Simulation summary

We ran r²SCAN on Li3Sb [Fm-3m] (-1% uniaxial strain along [111]) and found that its computed E_gap is 1.12 eV. In the lab, unstrained Li3Sb (β, Fm-3m) shows a band gap of 1.25 eV.
We ran PBEsol, harmonic on intermetallic YBi [P63/mmc] (element: Y) and found that its lowest Γ-point optical phonon frequency (PBEsol, negative if imaginary) is 51 1/cm, its PBEsol maximum zone-center phonon frequency without the nonanalytic term is 180 1/cm, its lowest phonon frequency at cell-doubling q-points (PBEsol, negative if imaginary) is 28 1/cm, its largest imaginary phonon frequency from PBEsol (shown as negative, 0 if none) is 0 1/cm, its maximum phonon frequency (PBEsol) is 180 1/cm and its average phonon wavenumber in GGA-PBEsol is 104 1/cm.
We ran HSE on BaY2F8 [C2/m] and found that its heat of formation is -4.28 eV per atom.
We ran r2SCAN+rVV10 on intermetallic TiNbCu2Ga4 [I4/mmm] and found that its heat of formation is -0.37 eV per atom.
When In2AlN3 (indium aluminum nitride) [P-3m1] (+1.2% strain applied along the [0001] axis) is calculated with PET-MAD-S 1.6 (machine-learned potential), the cell volume per atom is 11.2 Å3/atom.
We ran WC on LaAl2Sb2 [P-3m1] and found that its D(E) averaged from about 0.2 eV below to about 0.2 eV above EF is 0.642 states/eV per atom.
When rutile MgF2 [P42/mnm] is calculated with LAK, the computed minimum direct band gap is 7.995 eV. In the lab, MgF2 (P42/mnm) shows a band gap of 12.4 eV (reflectance).
We ran GGA-PBEsol on Y2C (yttrium carbide) [R-3m] (-1.5% strain applied along the [0001] axis) and found that its basal-plane ρλ is 14.25 10⁻¹⁶ Ω m², its ρλ along the c-axis is 31.01 10⁻¹⁶ Ω m², its strain energy Es is 1.599 meV/atom and its uniaxial stress σ (positive in tension) is -1.529 GPa.